{"compound": "Pd5PtAg4", "space_group": "P4/mmm, #123", "method": "r²SCAN", "volume [Å³/atom]": 15.8}
{"compound": "Hg2PuO5", "space_group": "C2/c, #15", "method": "r²SCAN", "volume [Å³/atom]": 15.7}
{"compound": "SrMgAg5", "space_group": "I-4m2, #119", "method": "GGA-PBEsol", "volume [Å³/atom]": 20.0}
{"compound": "CaVI4", "space_group": "P2/m, #10", "method": "r2SCAN+D3(BJ)", "volume [Å³/atom]": 36.2}
{"compound": "TaWSe3Te", "space_group": "P3m1", "method": "r2SCAN+D3(BJ)", "volume [Å³/atom]": 22.5}
{"compound": "KLa(NH2)4", "space_group": "C2/c", "method": "r²SCAN", "volume [Å³/atom]": 12.1}
{"compound": "BaCaSn", "space_group": "Pnma, #62", "method": "HSE", "volume [Å³/atom]": 38.4}
{"compound": "MnPd4", "space_group": "I4/m, #87", "method": "r²SCAN", "volume [Å³/atom]": 14.9}
{"compound": "Ti3Ru", "space_group": "Immm, #71", "method": "GGA-PBEsol", "volume [Å³/atom]": 15.2}
{"compound": "La2CoAg", "space_group": "P21/m, #11", "method": "r²SCAN", "volume [Å³/atom]": 25.9}
{"compound": "Ca2Ga", "space_group": "P-62m, #189", "method": "r²SCAN", "volume [Å³/atom]": 29.8}
{"compound": "Au7AgCuSn3", "space_group": "Imm2", "method": "GGA-PBEsol", "volume [Å³/atom]": 18.0}
{"compound": "Mg8NiRh2", "space_group": "C2/m, #12", "method": "r²SCAN", "volume [Å³/atom]": 17.2}
{"compound": "YFe6Ge6", "space_group": "P6/mmm", "method": "r²SCAN", "volume [Å³/atom]": 14.3}
{"compound": "CaCu2GeSi", "space_group": "I4mm, #107", "method": "r²SCAN", "volume [Å³/atom]": 16.6}
{"compound": "NiCu3Ru5", "space_group": "Imm2, #44", "system": "(001)-plane biaxial strain: +0.5%", "method": "r²SCAN", "volume [Å³/atom]": 12.7}
{"compound": "YWO4", "space_group": "I41/a, #88", "method": "GGA-PBEsol", "volume [Å³/atom]": 12.2}
{"compound": "CuCr2S4 (copper thiochromite)", "space_group": "Fd-3m, #227", "method": "r²SCAN", "volume [Å³/atom]": 17.0, "expt.": "volume 16.91 Å³/atom (diffraction)"}
{"compound": "CsGeBiCl6", "space_group": "P312", "method": "mBEEF", "volume [Å³/atom]": 36.3}
{"compound": "wurtz-stannite MgCu2SiS4", "method": "HSE", "volume [Å³/atom]": 18.9, "expt.": "volume 18.83 Å³/atom (293 K, diffraction)"}
{"compound": "Ta5W3", "space_group": "P4/mmm, #123", "method": "GGA-PBEsol", "volume [Å³/atom]": 16.8}
{"compound": "As2TeS2", "space_group": "P21, #4", "method": "r2SCAN+rVV10", "volume [Å³/atom]": 26.5}
{"compound": "CrPt6In", "space_group": "P4/mmm, #123", "method": "r²SCAN", "volume [Å³/atom]": 15.5}
{"compound": "Fr2KLuCl6", "space_group": "Fm-3m, #225", "method": "r2SCAN+rVV10", "volume [Å³/atom]": 33.4}